DFT (r2SCAN) run on tetragonal TaAu (space group P4/mmm, tetragonal) finished: formation energy = 0.0 eV/atom
r2SCAN+rVV10 run on AgHg2I5 (space group P1) finished: formation energy = -0.3 eV/atom
DFT (r2SCAN) run on tetragonal WNi8 (space group I4/mmm, tetragonal) finished: formation energy = 0.0 eV/atom
DFT (r2SCAN) run on In3Al2P4Sb (space group Imm2) finished: formation energy = -0.4 eV/atom
DFT (r2SCAN) run on orthorhombic NbPd6Cu5 (space group Cmmm, orthorhombic) finished: formation energy = -0.2 eV/atom
r2SCAN+rVV10 run on K2IBr (space group R-3m) finished: formation energy = -1.8 eV/atom
r2SCAN+rVV10 run on monoclinic HgReO4Cl (space group C2/m, monoclinic) finished: formation energy = -1.3 eV/atom
DFT (r2SCAN) run on YFe6Sn6 (space group P6/mmm) finished: formation energy = -0.1 eV/atom
rMS-RPBEl run on orthorhombic Ta2HfMoP4 (space group Pmm2, orthorhombic) (remark: doubtful: it includes the strain energy of another functional's geometry) finished: formation energy = -0.9 eV/atom
DFT (r2SCAN) run on tetragonal Rh2NiSb (space group I4/mmm, tetragonal) finished: formation energy = -0.3 eV/atom
PET-MAD-S 1.6 (machine-learned potential) run on Rb2GeH5F (space group I4mm) finished: formation energy = -0.6 eV/atom
r2SCAN+rVV10 run on triclinic C10H21NO7Zn (space group P-1, triclinic) finished: formation energy = -0.5 eV/atom
PET-OMat-S (machine-learned potential) run on orthorhombic Mn2Al3Ga3 (space group Cmm2, orthorhombic) finished: formation energy = -0.1 eV/atom
TM run on hexagonal FeCoPb (space group P63/mmc, hexagonal) (remark: doubtful: it includes the strain energy of another functional's geometry) finished: formation energy = 0.5 eV/atom
DFT (r2SCAN) run on monoclinic TiMo3As4 (space group Pm, monoclinic) finished: formation energy = -0.5 eV/atom
rVV10 run on triclinic C6H14P4O4Te2 (space group P-1, triclinic) finished: formation energy = -0.2 eV/atom
PET-OMAD-S (machine-learned potential) run on tetragonal zinc aluminum selenide (space group I-4, tetragonal) finished: formation energy = -0.8 eV/atom
DFT (r2SCAN) run on rhombohedral RuTl3H6 (space group R-3m, rhombohedral) finished: formation energy = 0.2 eV/atom
BLYP run on ilmenite-type cobalt metatitanate finished: formation energy = -2.2 eV/atom; vs observed: formation enthalpy -1208 kJ/mol, or -2.503 eV/atom (298 K, Kubaschewski's thermochemical tables)
hybrid DFT (HSE06) run on pyrochlore dysprosium stannate finished: formation energy = -2.7 eV/atom; vs observed: formation enthalpy -3072 kJ/mol, or -2.894 eV/atom (drop solution calorimetry with the oxides' enthalpies)
DFT (r2SCAN) run on orthorhombic Ti3Sn7O20 (space group Cmmm, orthorhombic) finished: formation energy = -2.3 eV/atom
RPA@r2SCAN run on hexagonal KTlS2 (space group P-6m2, hexagonal) finished: formation energy = -0.8 eV/atom
DFT (PBEsol) run on B1 lead sulphide finished: formation energy = -0.5 eV/atom; vs observed: formation enthalpy -0.518 eV/atom (298 K)
DFT (r2SCAN) run on monoclinic Cu6Au3Ge (space group P21/m, monoclinic) finished: formation energy = 0.0 eV/atom
r2SCAN+rVV10 run on monoclinic FeCo3Ni (space group P21/m, monoclinic) (remark: doubtful: it includes the strain energy of another functional's geometry) finished: formation energy = 0.0 eV/atom
hybrid DFT (HSE06) run on monoclinic K6GeO4(SO4) (space group P21, monoclinic) finished: formation energy = -1.8 eV/atom
MACE-MPA-0 (machine-learned potential) run on Hf2InN (space group P63/mmc) finished: formation energy = -1.0 eV/atom
DFT (r2SCAN) run on monoclinic Sr2ScSbO6 (space group C2/m, monoclinic) finished: formation energy = -3.0 eV/atom
DFT (r2SCAN) run on monoclinic CaZnTeO5 (space group C2/c, monoclinic) finished: formation energy = -1.9 eV/atom
r2SCAN+rVV10 run on Ge0.233Y0.767Te (space group Imm2, orthorhombic), chemically disordered alloy (remark: The cell didn't keep the structure that is given, since its atoms moved up to 2.2 Å from their sites and it was strained by 7%, so its values are those of a distorted form) finished: formation energy = -1.3 eV/atom
DFT (r2SCAN) run on orthorhombic ScMoGe (space group Pnma, orthorhombic) finished: formation energy = -0.6 eV/atom
DFT (r2SCAN) run on rhombohedral Ba4SnRu3O12 (space group R-3m, rhombohedral) finished: formation energy = -2.1 eV/atom